Computed values

compound; space group; system; experimental value; theory; remark; result
half-Heusler TiCoAs; -; -; -; DFT-r2SCAN; -; "linear pressure coefficient of Eg 9.8 meV/GPa; theoretical dE_g/d ln V -1.73 eV; theoretical logarithmic volume derivative of the minimum direct bandgap -2.71 eV; hydrostatic bulk modulus 177 GPa"
Au4 Cu2 Ga1; I4/mmm; -; -; DFT-r2SCAN; -; "NN Au–Ga separation 2.67 Å; NN Cu–Au separation 2.67 Å"
TiNi2Rh; P4/mmm; (101) surface; -; DFT-r2SCAN; -; E_surf 2.69 J/m2
amorphous B29H23N25Si23 (ρ = 1.845 g/cm³); -; -; -; r²SCAN+rVV10; "a learned potential made the glass; this method failed its lab check; its conductivities tend to be low"; "thermal conductivity (Allen-Feldman, 100 K) 0.329 W/(m K); thermal conductivity (Allen-Feldman, 150 K) 0.466 W/(m K); thermal conductivity (Allen-Feldman, 200 K) 0.569 W/(m K); thermal conductivity (Allen-Feldman, 250 K) 0.647 W/(m K); thermal conductivity (Allen-Feldman, 400 K) 0.795 W/(m K); thermal conductivity (Allen-Feldman, 500 K) 0.851 W/(m K)"
Cs3 F9 Rh2; P63/mmc; -; -; DFT-r2SCAN; -; "Cs root mean square displacement (1D RMSD) at 298 K 0.166 Å; Rh root mean square displacement (1D RMSD) at 298 K 0.136 Å; F root mean square displacement (1D RMSD) at 298 K 0.166 Å"
Cs2TaSCl5; I4mm; -; -; N12; -; theoretical electronic band gap 2.33 eV
B1 Ca1 N1 Pd1; P4/nmm; -; -; phonons alone in r²SCAN, at 300 K; -; "electron MFP at room temperature (r²SCAN, incl. SOC correction if any) 6.8 nm; electron-phonon resistivity ρe-ph at room temperature 130.90 micro-ohm cm"
B2 Fe3 In2; Cmmm; -; -; DFT-r2SCAN; doubtful: it includes the strain energy of another functional's geometry; heat of formation 0.09 eV/atom
Fe1 Ga1 Ir2; Fm-3m; -; -; DFT-r2SCAN; -; "400–700 nm absorption cross section per volume of a sphere in water in the small-particle limit 8.7 μm²/μm³; 700–1350 nm absorption cross section per volume of a sphere in water in the small-particle limit 4.1 μm²/μm³"
Ta5 W1; P-3m1; -; -; DFT-HSE06; -; lowest Γ-point phonon frequency excluding acoustic modes (imaginary reported as negative) 105.5 cm-1
Bi1 Ge1 S3 Tl1; P21/m; -; -; r²SCAN+rVV10; -; heat of formation -0.37 eV/atom
KTlZnF4; I4mm; -; -; r²SCAN shifted to the HSE06 gap; -; "refractive index extrapolated to infinite wavelength 1.67; high-frequency dielectric constant ε∞ 2.79; refractive index at a wavelength of 589 nm 1.70; birefringence Δn at long wavelengths 0.010; birefringence Δn at 589 nm 0.014; V-number 35"
N2 O1 Ti2; P1; -; -; DFT-r2SCAN; -; "electron density-of-states effective mass 0.94 mₑ; NC (300 K) 2.3e+19 cm⁻³; CB1–CB2 separation 0.60 eV; hole effective mass 1.4 mₑ; mh* (DOS) 2.3 mₑ; Nv at room temperature 8.6e+19 cm⁻³"
ZnGa2SnN4; Pmm2; -; -; DFT-PBEsol; -; "shear modulus (VRH average) 79.75 GPa; Hill Young's modulus EH 205.5 GPa; Poisson's ratio (Hill) 0.288; polycrystalline P-wave velocity 6.497 km s⁻¹; shear sound speed (polycrystalline) 3.544 km s⁻¹; Debye temperature ΘD from the average sound velocity 508.4 K"
Cd1 Cs2 F5 In1 O1; I4mm; -; -; r²SCAN+rVV10; -; theoretical electronic band gap 1.82 eV
amorphous Zn33Ga31Sn24In12 oxide; -; -; -; r²SCAN with HSE06's shift; a learned potential made the glass; refractive index (633 nm) 2.031
Mg1 Se2 Zn1; P-4m2; -; -; r²SCAN and r²SCAN+rVV10; signs depend on the cell's orientation; "linear electrooptic coefficient r13 (electronic only) 1.32 pm/V; linear electrooptic coefficient r51 (electronic only) 1.36 pm/V"
Al3 Ir2 La1; C2/m; -; -; DFT-r2SCAN; -; theoretical electronic band gap 0.00 eV
K2 Np1 Se6 Sm2; C2/m; -; -; DFT-HSE06; 4f levels left out; theoretical electronic band gap 2.46 eV
CO2; Pa-3; -; -; DFT-HSE06; -; theoretical electronic band gap 8.73 eV
Hf1 Li1 Rh1 Sn1; F-43m; -; -; DFT-r2SCAN; -; "NN Hf–Rh separation 2.77 Å; NN Li–Sn separation 2.77 Å"
B2 Ca1 O8 Si2; P-1; -; B2 Ca1 O8 Si2 (Pnma): static permittivity = 6.74 (by parallel-plate capacitance, on a single crystal); DFT-r2SCAN; -; static dielectric constant ε0 15.9
RaSc2F8; C2/m; -; -; DFT-r2SCAN; -; "zz component of the Ra electric-field-gradient tensor in its principal axis system 3.47 ×10²¹ V/m²; (Vxx − Vyy)/Vzz at the Ra site 0.54; zz component of the Sc electric-field-gradient tensor in its principal axis system 1.14 ×10²¹ V/m²; (Vxx − Vyy)/Vzz at the Sc site 0.98; Sc quadrupolar coupling magnitude 6.04 MHz; highest ν_NQR(Sc) 1.16 MHz"
melilite-type Eu2Be2SiO7; -; -; -; DFT-r2SCAN; -; "average Bader volume per Eu atom 14.8 Å^3; average Bader volume per Be atom 1.4 Å^3; average Bader volume per Si atom 2.7 Å^3; average Bader volume per O atom 13.8 Å^3"
Co1 Fe2 Ti3; P-3m1; -; -; r²SCAN+SOC; -; "magnetocrystalline anisotropy coefficient 0.0051 MJ/m³; magnetocrystalline anisotropy (MCA) 0.0008 meV per magnetic atom; spin part of the magnetisation 0.16 T"
Au2 Ca7 Pd2(010) slab; Imm2; 15.2 Å thin film; -; DFT-PBEsol; -; work function φ 3.10 eV
Bi2 La2 Y1; P4/mbm; -; -; r²SCAN+rVV10; -; "modulus of elasticity in shear 34.7 GPa; Young's modulus 85.7 GPa; ν 0.23; ρ_calc 7.87 g cm⁻³; hydrostatic bulk modulus 53.7 GPa; universal anisotropy factor AU 0.17"
magnesium hexafluorostannate; Fm-3m; -; -; r²SCAN shifted to the HSE06 gap; -; "refractive index extrapolated to infinite wavelength 1.36; high-frequency dielectric constant ε∞ 1.85; refractive index at a wavelength of 589 nm 1.37; V-number 96; direct absorption onset at α = 1 μm⁻¹ 8.26 eV; theoretical onset–gap separation (E_onset − E_gap) 0.68 eV"
Ac1 F6 Li1 Ni1; P312; -; -; r²SCAN+U; -; "distance to the convex hull 75 meV/atom; ρ_calc 5.43 g cm⁻³; SOC-corrected formation energy -3.441 eV/atom"
Ba2 Mn1 Np1 S6; C2/m; -; -; DFT-r2SCAN; -; "distance to the convex hull 41 meV/atom; E_coh 4.73 eV/atom; ρ_calc 5.13 g cm⁻³; SOC-corrected formation energy -1.804 eV/atom"
Al5 Ni2 Y1; Immm; -; -; DFT-r2SCAN; -; "modulus of elasticity in shear 68.0 GPa; Young's modulus 169 GPa; ν 0.24; ρ_calc 4.39 g cm⁻³; hydrostatic bulk modulus 109 GPa; universal anisotropy factor AU 0.17"
amorphous Ta2O5–ZrO2–La2O3 (38.5 mol% Ta2O5, 46.2 mol% ZrO2, 15.4 mol% La2O3); -; -; -; r²SCAN+rVV10; a learned potential made the glass; "volumetric mass density 6.991 g cm⁻³; Young's modulus 103.633 GPa; average cation CN 6.376; average bond length 2.157 Å; ΔEf -3.377 eV/atom"